When Ga2Ir3Fe3 (space group #115) (u: 6.0, double counting: fixed, kelvin: 600) is calculated with PBEsol+DMFT at 600 K with U = 6 eV and a fixed double counting, the magnetic-ion share of the DMFT DOS at the gap edge where that share is smaller (0 if gapless or if a wide band sets the gap) is 0.0 %. We ran r2SCAN+D4 on ScAgP2Se6 (space group #163) and found that its crystallographic density Dx is 4.67 g/cm3 and its ΔE vs. competing phases is -55 meV/atom. When HgMgS2 (space group #115) (+1% biaxial strain in the (001) plane) is calculated with DFT-PBEsol, the lattice strain perpendicular to the (001) planes is -1.609 %. When orthorhombic osmium diboride (-1.2% biaxial strain in the (010) plane) is calculated with DFT-PBE, the D(E) averaged from about 0.2 eV below to about 0.2 eV above EF is 0.197 states/eV per atom, the strain energy is 5.682 meV/atom and the average in-plane stress (σxx + σyy)/2 (tensile > 0) is -8.320 GPa. When ZnKAs (space group #194) is calculated with DFT (r2SCAN), the ε∞ is 8.27. We ran DFT (LDA) on CoNiSi4 (space group P4/mmm) (remark: doubtful: it includes the strain energy of another functional's geometry) and found that its mixing enthalpy with respect to Fm-3m CoSi2 and Fm-3m NiSi2 is -42.12 meV/atom. We ran DFT-PBEsol on antiperovskite Na3OCl and found that its static dielectric constant ε0 is 17.0. When BaMgPBr (space group P3m1) is calculated with r2SCAN+rVV10, the E_f is -1.49 eV atom⁻¹. We ran r2SCAN+rVV10 on W2Te3Se (space group #160) and found that its crystallographic density Dx is 9.30 g/cm3, its ΔE vs. competing phases is 37 meV/atom and its cohesion energy is 4.70 eV atom⁻¹. We ran PET-OMAD-S (machine-learned potential) on TiTaC (space group #156) and found that its E_f is -0.71 eV atom⁻¹. We ran PET-OMAD-S (machine-learned potential) on monoclinic zirconia (at 12 GPa) (remark: without LO-TO splitting) and found that its highest phonon wavenumber at q = 0 (without LO–TO splitting) is 738 cm-1. Experimentally, ZrO2 (monoclinic, P21/c) at ambient pressure has a highest zone-centre phonon of 757 cm⁻¹ (highest Raman-active mode, Raman spectroscopy). When FeLiF4 (space group #18) is calculated with r2SCAN+U, the E_f is -2.82 eV atom⁻¹. We ran DFT-PBE on Co2NbP (space group #141) and found that its magnetization M is 0.00 μB per atom. When Cd2SeTe (space group #156) is calculated with DFT (LDA), the E_f is -0.40 eV atom⁻¹. When CdLiPS4 (space group #82) (on the lattice of LiZnPS4) is calculated with PBE0, the calculated Eg is 4.57 eV. We ran DFT-PBEsol on MgAgBi (space group F-43m) and found that its D(E) averaged from about 0.2 eV below to about 0.2 eV above EF is 0.214 states/eV per atom, its average band velocity magnitude at EF is 8.387 10⁵ m/s, its Hill-averaged shear modulus GH is 18.06 GPa, its Hill Young's modulus EH is 49.20 GPa, its single-crystal elastic constant C11 is 74.64 GPa and its single-crystal elastic constant C12 is 51.97 GPa. When indium antimonide-I is calculated with DFT (LDA), the volume is 33.3 Å3/atom. Measurements on it find a volume of 33.98 Å³/atom (diffraction). We ran hybrid DFT (HSE06) on potassium arsenite (space group #57) and found that its calculated Eg is 5.02 eV. When Sr2PI (space group #166) is calculated with DFT-PBEsol, the crystallographic density Dx is 4.136 g/cm3, the average nearest-neighbor distance is 3.117 Å, the unit cell dimension a is 4.470 Å, the lattice parameter c is 23.18 Å and the ⟨d⟩ from the P site to its 6 NNs is 2.993 Å. We ran PET-OMAD-S (machine-learned potential) on PtRb2C2 (space group #164) (on the lattice of Cs2PtC2) and found that its minimum optical phonon frequency ω_min at the Γ point (imaginary modes negative) is 26.14 cm-1. We ran DFT (r2SCAN) on WTiN (space group #156) and found that its D(E) averaged from about 0.2 eV below to about 0.2 eV above EF is 0.417 states/eV per atom, its average band velocity magnitude at EF is 5.411 10⁵ m/s, its Hill-averaged shear modulus GH is 139.9 GPa, its Hill Young's modulus EH is 359.0 GPa, its single-crystal elastic constant C11 is 487.3 GPa and its single-crystal elastic constant C12 is 130.6 GPa. We ran DFT (r2SCAN) on antifluorite rubidium telluride and found that its unit cell dimension a is 8.558 Å, its crystallographic density Dx is 3.164 g/cm3, its average nearest-neighbor distance is 3.706 Å, its shortest Rb–neighbor distance in the first coordination shell is 3.706 Å and its longest Rb–X distance (X = first-shell neighbor) is 3.706 Å. Measurements on it find a = 8.49 Å (powder). Measurements on Rb2Te (phase not stated) find a density of 3.62 g/cm³ (pycnometric). We ran r2SCAN+rVV10 on lutetium oxyiodide (space group #38) and found that its E_f is -2.91 eV atom⁻¹. When BaClI (space group #129) is calculated with PET-OMAD-S (machine-learned potential) (remark: without LO-TO splitting), the highest phonon wavenumber at q = 0 (without LO–TO splitting) is 183 cm-1. We ran r2SCAN+U on FeCsO2 (space group #186) and found that its E_f is -1.76 eV atom⁻¹. When Si7AsH7 (space group #1) is calculated with hybrid DFT (HSE06), the calculated Eg is 2.59 eV. When Heusler LiPd2Ge (space group Fm-3m) is calculated with DFT (r2SCAN), the width of the spectral range with hyperbolic behavior is 0.00 eV, the C* value in CIELAB colour space is 22, the perceptual lightness L* is 76, the a* is 8, the b* is 20 and the plasma energy (minimum over polarisation directions) is 7.22 eV. When cristobalite-type boron arsenate is calculated with PET-OMAD-S (machine-learned potential), the Hill-averaged shear modulus GH is 44.01 GPa, the Hill Young's modulus EH is 104.0 GPa, the single-crystal elastic constant C11 is 118.2 GPa, the single-crystal elastic constant C12 is -6.88 GPa, the single-crystal elastic constant C13 is 42.25 GPa and the single-crystal elastic constant C33 is 106.1 GPa. We ran r2SCAN+rVV10 on BaPtTe (space group P213) and found that its crystallographic density Dx is 8.52 g/cm3, its ΔE vs. competing phases is 279 meV/atom and its cohesion energy is 4.75 eV atom⁻¹. We ran an optimally tuned hybrid (PBE-based) on Te2SO7 (space group #31) and found that its tuned fraction of short-range exact exchange is 23.3 % and its Wannier spread Ω of the orbital used for tuning is 0.95 Å². When Ta2ZrC3 (space group I4/mmm) is calculated with DFT (LDA), the D(E) averaged from about 0.2 eV below to about 0.2 eV above EF is 0.295 states/eV per atom. When AlSc2YN4 (space group #119) (+1.5% biaxial strain in the (001) plane) is calculated with revPBE, the calculated lowest direct bandgap is 0.379 eV.